First-principles data

Compound; Symmetry; System; Method; Remark; Result; lab value
CdS; P63mc; -; r²SCAN; -; "rms displacement along one axis (S, 0 K) 5.4 pm; rms displacement along one axis (S, 300 K) 12.5 pm; rms displacement along one axis (Cd, 0 K) 4.7 pm; rms displacement along one axis (Cd, 300 K) 14.0 pm"; -
Sc4HfN5; Immm; neutral Sc vacancy, site 4i at 0 0 0.4, Sc-rich; r²SCAN; -; formation energy 4.94 eV; -
P63/mmc VP(10-10) on I41md NbP(101); -; -; r2SCAN+rVV10; -; "work of separation 2.55 J/m²; shortest distance across 2.30 Å; contact potential 0.37 eV"; -
monoclinic CsTl2MoCl6; #14; -; r2SCAN+U+rVV10; -; "energy above hull 31 meV/atom; density 4.62 g/cm³; formation energy with spin-orbit coupling -1.427 eV/atom"; -
Fm-3m YB12(111) on R-3m Al4C3(0001); -; -; r2SCAN+rVV10; -; shortest distance across 1.71 Å; -
rhombohedral CdHg4SeTe4; #160; -; PET-OMAD-S (machine-learned potential); -; volume 33.4 Å³ per atom; -
tetragonal CaLa2Te4; #122; -; HSE; -; "calculated least direct gap 1.86 eV; density 6.11 g/cm³; energy above competing phases 23 meV/atom"; -
Pbca PdSe2(001) on P-4m2 AlInAs2(001) [zincblende (100)]; -; -; r2SCAN+rVV10; -; "work of separation 0.630 J/m²; shortest distance across 2.80 Å; interface dipole 0.00116 eV"; -
orthorhombic Mn5SiC; #63; -; r²SCAN; -; "interband ε2 (3 eV) 16; interband ε2 (5 eV) 9.5"; -
triclinic Na2InYIBr5; #1; using the Na2InSbIBr5 cell parameters; r²SCAN; -; "lowest optical phonon at the zone centre (negative if imaginary) 35.33 cm⁻¹; mean electronic relative permittivity 3.493; long-wavelength refractive index (mean over directions) 1.869"; -
orthorhombic Y3AlS6; #36; -; HSE; -; calculated band gap 3.22 eV; -
hexagonal HfBeSi; #194; -; r²SCAN; -; "vibrational free energy (50 K) 64 meV/atom; vibrational free energy (100 K) 63 meV/atom; vibrational free energy (200 K) 53 meV/atom; vibrational free energy (298 K) 35 meV/atom; vibrational free energy (600 K) -55 meV/atom; vibrational free energy (1000 K) -230 meV/atom"; -
monoclinic Ca2Rh2In3Sn; #8; -; r²SCAN; -; "mean Bader charge (Ca) 1.38 e; mean Bader charge (Rh) -1.24 e; mean Bader charge (In) -0.04 e; mean Bader charge (Sn) -0.17 e"; -
orthorhombic NbTcO4(001) surface; #60; -; r²SCAN; -; surface energy 1.43 J/m²; -
rutile-type tantalum dioxide; -; -; LDA; -; density of states within about 0.2 eV of the Fermi level 0.402 states/eV per atom; -
tetragonal YNi2Si2; #139; -; LDA; -; volume 14.2 Å³ per atom; volume = 14.97 Å³/atom (diffraction)
orthorhombic Pt6Zn5Al; #71; -; r²SCAN; -; states at the Fermi level 0.18 per eV per atom; -
monoclinic Sn3S4Se2; #8; -; r2SCAN+rVV10+SOC; -; formation energy -0.53 eV per atom; -
monoclinic Y4RuIr; #14; -; r²SCAN; -; formation energy -0.49 eV per atom; -
tetragonal Nb3VO10; #81; -; r²SCAN; -; "density 4.29 g/cm³; energy above competing phases 39 meV/atom; cohesive energy 6.51 eV/atom"; -
trigonal TiZrPtS6; #156; at 1 GPa; r2SCAN+D3(BJ); -; "lattice constant a 3.532 Å; lattice constant c 16.37 Å; density 4.943 g/cm³; mean distance to the nearest neighbour 2.452 Å; shortest distance from Ti to its first shell of neighbours 2.444 Å; longest distance from Ti to its first shell of neighbours 2.446 Å"; -
triclinic In2AlGaSe6; #1; -; GGA-PBEsol; -; lowest optical phonon at the zone centre (negative if imaginary) 40.14 cm⁻¹; -
monoclinic ThTe2I2; #12; -; r2SCAN+rVV10; -; "electron mass within layers 0.42 m_e; electron density of states mass 1.5 m_e; effective density of conduction states at 300 K 4.4e+19 per cm³; distance to the next conduction band 0.66 eV; hole mass 1.4 m_e; hole mass within layers 2.1 m_e"; -
orthorhombic Ca2HgF6; #71; -; r²SCAN; -; "electrons per atom (filled shells, Hg 5d) 9.9; band centre from the valence band top (filled shells, Hg 5d) -3.27 eV; electrons per atom (filled shells, F 2p) 5.8; band centre from the valence band top (filled shells, F 2p) -1.90 eV"; -
HfN(100) on a Ba5Sb4(001) substrate; -; -; r2SCAN+rVV10; this method failed a lab check: work of separation; work of separation 0.89 J/m²; -
monoclinic La2Cu7Zn3; #10; -; r²SCAN; -; resistivity times mean free path along worst axis 16.8 ×10⁻¹⁶ Ω m²; -
half-Heusler ZrPtSn; -; 300 K; r²SCAN; -; "lattice thermal conductivity 17 W/(m K); isotopically pure lattice thermal conductivity 17 W/(m K); lattice thermal conductivity in 100 nm grains 9.4 W/(m K); lattice thermal diffusivity 9.0 mm²/s; isochoric heat capacity 1.83 MJ/(m³ K); heat capacity weighted anharmonic linewidth percent of frequency 0.35"; -
hexagonal LaMg3As3; #194; positive charge carriers (holes); r2SCAN + SOC; The undoped crystal's own electrons and holes change the coefficient by 10 μV/K or more up to 10¹⁸ per cm³ at 900 K, and the second set's often at heavier doping and lower temperature too. Those values hang on the gap, and on giving electrons and holes the same relaxation time. r2SCAN usually makes a gap too narrow. HSE06 gives these bands a gap of 1.20 eV; "Seebeck coefficient at 600 K (doping 1e+18 per cm³) 638 μV/K; Seebeck coefficient at 600 K (doping 1e+19 per cm³) 442 μV/K; Seebeck coefficient at 600 K (doping 1e+20 per cm³) 255 μV/K; Seebeck coefficient at 600 K (doping 1e+21 per cm³) 115 μV/K"; -
rhombohedral Rb3K3PuBr8; #166; -; r2SCAN+rVV10 shifted to the HSE06 gap; -; "calculated onset above band gap 0.74 eV; onset of direct absorption at 10 per μm 6.72 eV; direct absorption at 589 nm 1.7 per μm; efficiency of an ideal solar cell 0.5 μm thick by direct absorption 21.2 %"; -
tetragonal magnesium cyanamide (MgCN2); #122; -; r²SCAN; -; "shear modulus 17.4 GPa; Young's modulus 47.5 GPa; Poisson ratio 0.37; density 1.94 g/cm³; hydrostatic bulk modulus 39.9 GPa; universal anisotropy index 2.7"; -
tetragonal MgHg2Cd2Te5; #119; -; HSE; -; calculated band gap 1.05 eV; -
tetragonal RaHg2F8; #97; -; HSE; -; "sizes of the largest moments within atomic spheres (Hg) 0.35 μB; sizes of the largest moments within atomic spheres (F) 0.17 μB"; -